Computed values

YScInN3 in P3m1 / PBE (remark: doubtful) / harmonic mean of the directional hole effective masses: 0.431 m₀
AlBN2 in R3m, -1% biaxial strain in the (0001) plane / WC / harmonic mean of the directional hole effective masses: 0.693 m₀
ordered In0.6Al0.4As0.6P0.4 in R3m / PBE+D3(BJ) / harmonic mean of the directional hole effective masses: 0.139 m₀
CaZnNI in R3m / r2SCAN (remark: doubtful) / harmonic mean of the directional hole effective masses: 0.448 m₀
cubic perovskite CsCaBr3 in Pm-3m / PBE / harmonic mean of the directional hole effective masses: 1.456 m₀
YGaN2 in P3m1, -2% biaxial strain in the (0001) plane / PBE / harmonic mean of the directional hole effective masses: 2.409 m₀ / elastic strain energy: 6.367 meV/atom / half-trace of the in-plane stress tensor (compression negative): -3.409 GPa
HgZnS2 in P3m1 / r2SCAN / harmonic mean of the directional hole effective masses: 0.310 m₀
Li3Sb in Fm-3m / PBEsol / harmonic mean of the directional hole effective masses: 0.279 m₀ / isotropic shear modulus μ (Hill approximation): 27.78 GPa / Young's modulus (Voigt–Reuss–Hill average): 65.50 GPa / elastic modulus C11: 48.77 GPa / elastic modulus C12: 26.60 GPa
antifluorite Li2Te, +2.4% uniaxial strain along [111] / PBEsol / harmonic mean of the directional hole effective masses: 0.455 m₀ / isotropic shear modulus μ (Hill approximation): 18.42 GPa / Young's modulus (Voigt–Reuss–Hill average): 44.55 GPa / elastic strain energy: 1.991 meV/atom / longitudinal stress in uniaxial tension (+) or compression (−): 1.184 GPa
K3AgCl4 in Pm-3m / PBE+D4 (remark: doubtful) / harmonic mean of the directional hole effective masses: 1.036 m₀
rock-salt KBr in Fm-3m / PBEsol / harmonic mean of the directional hole effective masses: 1.265 m₀ / isotropic shear modulus μ (Hill approximation): 8.16 GPa / Young's modulus (Voigt–Reuss–Hill average): 20.83 GPa / elastic modulus C11: 36.99 GPa / elastic modulus C12: 4.81 GPa / elastic modulus C44: 4.98 GPa [measured: shear modulus 7.2 GPa (rocksalt), Young's modulus 26.9 GPa (cubic, single crystal), C11 34.76 GPa (NaCl structure, single crystal, 298 K, adiabatic, ultrasonic), C12 5.7 GPa (NaCl structure, single crystal, 298 K, adiabatic, ultrasonic), C44 5 GPa (NaCl type, single crystal)]
rock-salt CaO in Fm-3m, -0.8% uniaxial strain along [111] / rev-vdW-DF2 / harmonic mean of the directional hole effective masses: 0.832 m₀ / elastic strain energy: 0.523 meV/atom / longitudinal stress in uniaxial tension (+) or compression (−): -1.490 GPa
rock-salt SrTe in Fm-3m / MS2 / harmonic mean of the directional hole effective masses: 0.391 m₀
Al6N5P in Cm / PBE (remark: doubtful) / harmonic mean of the directional hole effective masses: 0.414 m₀
ordered In0.625Ga0.375Se0.75S0.25 in P3m1, +0.8% uniaxial strain along [0001] / PBE+D3(BJ) / harmonic mean of the directional hole effective masses: 0.228 m₀ / elastic strain energy: 0.140 meV/atom / longitudinal stress in uniaxial tension (+) or compression (−): 0.262 GPa
GaAs / PBEsol / harmonic mean of the directional hole effective masses: 0.060 m₀ [measured: hole mass 0.5 m_e (averaged)]
ZnCdSi2O6 in Cm / mBJ (remark: doubtful) / harmonic mean of the directional hole effective masses: 1.313 m₀
ZnTe / PBEsol / harmonic mean of the directional hole effective masses: 0.182 m₀ [measured: hole mass 0.65 m_e (zincblende, 300 K)]
SnSi2O6 in C2, +1.2% biaxial strain in the (100) plane / revPBE+D3(BJ) / harmonic mean of the directional hole effective masses: 2.955 m₀ / elastic strain energy: 0.790 meV/atom / half-trace of the in-plane stress tensor (compression negative): 0.840 GPa
macedonite (PbTiO3), -2% biaxial strain in the (001) plane / r2SCAN / harmonic mean of the directional hole effective masses: 0.520 m₀ / elastic strain energy: 3.616 meV/atom / half-trace of the in-plane stress tensor (compression negative): -2.513 GPa
rock-salt BaO in Fm-3m / LDA / harmonic mean of the directional hole effective masses: 0.935 m₀ / isotropic shear modulus μ (Hill approximation): 40.69 GPa / Young's modulus (Voigt–Reuss–Hill average): 105.5 GPa / elastic modulus C11: 156.0 GPa / elastic modulus C12: 51.32 GPa [measured: shear modulus 36.7 GPa (rock salt, 280 K, adiabatic, Hill average of single-crystal constants, ultrasonic pulse), C11 121 GPa (rocksalt), C12 50 GPa (experimental value quoted from Madelung's handbook)]
BaPbMo2O8 in I-4 / PBEsol / harmonic mean of the directional hole effective masses: 2.469 m₀ / isotropic shear modulus μ (Hill approximation): 22.83 GPa / Young's modulus (Voigt–Reuss–Hill average): 61.69 GPa / highest Γ-point phonon frequency of the simulation cell: 878.9 cm⁻¹ / ΔE_mix vs. I41/a BaMoO4 and I41/a PbMoO4: 5.132 meV/atom / Poisson's ratio from the Hill-averaged bulk and shear moduli: 0.351
ordered Sc0.5In0.5N in R3m / LDA / harmonic mean of the directional hole effective masses: 0.969 m₀
CsAu in Pm-3m / LDA / harmonic mean of the directional hole effective masses: 0.143 m₀
ordered Ga0.5Al0.5N in R3m, at 1.5 GPa / GLLB-SC / harmonic mean of the directional hole effective masses: 0.573 m₀
fluorite-type SrCl2 in Fm-3m / PBEsol / harmonic mean of the directional hole effective masses: 1.012 m₀ / isotropic shear modulus μ (Hill approximation): 15.05 GPa / Young's modulus (Voigt–Reuss–Hill average): 39.89 GPa / elastic modulus C11: 73.21 GPa / elastic modulus C12: 20.56 GPa [measured: shear modulus 16.1 GPa (fluorite), C11 68 GPa (fluorite, single crystal, 300 K, ultrasonic), C12 16.4 GPa (195 K, ultrasonic pulse echo)]
ordered W0.75Mo0.25S2 in Pmm2 / rev-vdW-DF2 / harmonic mean of the directional hole effective masses: 0.645 m₀
ZnCS3 in R-3c / RPBE / harmonic mean of the directional hole effective masses: 0.885 m₀
CaZn2N2 in P-3m1 / PBE / harmonic mean of the directional hole effective masses: 0.242 m₀
Rb6Te2Se in Immm / LDA (remark: doubtful) / harmonic mean of the directional hole effective masses: 2.022 m₀
GaSb, at 4 GPa / LDA / harmonic mean of the directional hole effective masses: 0.075 m₀ [measured: GaSb (F-43m) at ambient pressure: hole mass 0.28 mₑ (of the heavy holes)]
MgTe in F-43m / PBEsol / harmonic mean of the directional hole effective masses: 0.403 m₀ / isotropic shear modulus μ (Hill approximation): 11.67 GPa / Young's modulus (Voigt–Reuss–Hill average): 31.64 GPa / elastic modulus C11: 45.78 GPa / elastic modulus C12: 31.89 GPa / elastic modulus C44: 16.52 GPa